Calculations on Hf1 N3 Y2 (#164) with PET-OMat-S (machine-learned potential) yield a lowest zone-centre optic mode frequency (negative when imaginary) of 102.4 cm-1.

Calculations on Co1 Cu1 Se4 Sn1 (#74) ((001) biaxial strain, ε = +3%) with DFT-r2SCAN yield an elastic strain energy of 12.67 meV per atom and a mean in-plane stress (negative in compression) of 3.093 GPa.

With DFT-r2SCAN, we obtain for Ba2 I1 P1 (#166) a bulk modulus B of 28 GPa.

With DFT-r2SCAN, we obtain for Au2 Ca1 Y1 (#38) an unscreened plasma frequency of 3.97 eV, a v_F,rms of 5.46 ×10⁵ m/s, a product of electrical resistivity ρ and carrier mean free path λ of 18.4 ×10⁻¹⁶ Ω m², a plasma frequency along the direction where it is lowest of 3.27 eV, a maximum plasma energy ħω_p of 4.55 eV and a ρλ product along the best axis of 15.1 ×10⁻¹⁶ Ω m².

With DFT-r2SCAN, we obtain for Ag2 Cs3 F9 (#164) an electron effective mass for density of states calculations of 7.9 mₑ, an effective density of states at the conduction band edge at 300 K of 5.6e+20 cm⁻³, a CB1–CB2 separation within the CBM spin channel of 0.17 eV, a hole effective mass m_h* of 9.2 mₑ, a valence-band density-of-states effective mass of 11 mₑ and a N_v at 300 K of 9.7e+20 cm⁻³.

Calculations on tantalum digermanide (#62) (uniaxial [100] strain of +1.5%) with PET-OMAD-S (machine-learned potential) yield an average volume per atom of 16.7 Å³ per atom. Experiment gives unstrained TaGe2 (P6222) a volume of 15.79 Å³/atom (diffraction).

Calculations on LaEr3S6 (P21/m) with DFT-r2SCAN yield an elastic constant C44 of 41.1 GPa, an elastic constant C55 of 37.5 GPa, an elastic constant C66 of 28.9 GPa, an elastic constant C15 of 0.4 GPa, an elastic constant C25 of -0.7 GPa and an elastic constant C35 of -10.6 GPa.

Calculations on hole transport in reedmergnerite (NaSi3BO8) with r²SCAN + spin-orbit coupling (remark: The holes are so heavy that they may hop rather than move in bands, which the calculation assumes) yield a maximum PF/τ at 300 K of 2.9 ×10¹⁰ W/(m K² s), a maximum PF/τ at 600 K of 3.5 ×10¹⁰ W/(m K² s) and a maximum PF/τ at 900 K of 4.5 ×10¹⁰ W/(m K² s).

With DD-RSH-CAM, we obtain for Ti-site Nb in macedonite (lead(II) titanate) (remark: further charges may be stable) a ZPL energy for hole capture by the 0 charge state of 2.75 eV, a lattice relaxation energy for hole capture by the 0 charge state of 0.91 eV, a ⟨ħω⟩ (h⁺ capture, initial q = 0) of 86 meV, a lower bound on the Huang–Rhys factor S for hole capture in charge state 0 of 10.7, a classical barrier height E_b for nonradiative h⁺ capture at q = 0 of 0.92 eV and an emission peak energy for radiative hole capture in charge state 0 of 1.83 eV.

With DFT-r2SCAN, we obtain for Ga3 Mg9 Sr1 (#12) a reflectance (λ = 450 nm) of 77 %, a reflectance (λ = 550 nm) of 77 %, a reflectance (λ = 633 nm) of 78 % and a reflectance (λ = 650 nm) of 78 %.

With DFT-r2SCAN, we obtain for Au7 Sn2 (#15) (ISPIN = 1) an average volume per atom of 19.1 Å³ per atom.

With DFT-PBEsol, we obtain for Sr2LaTaO6 (R-3) a ΔH_f of -3.19 eV/atom.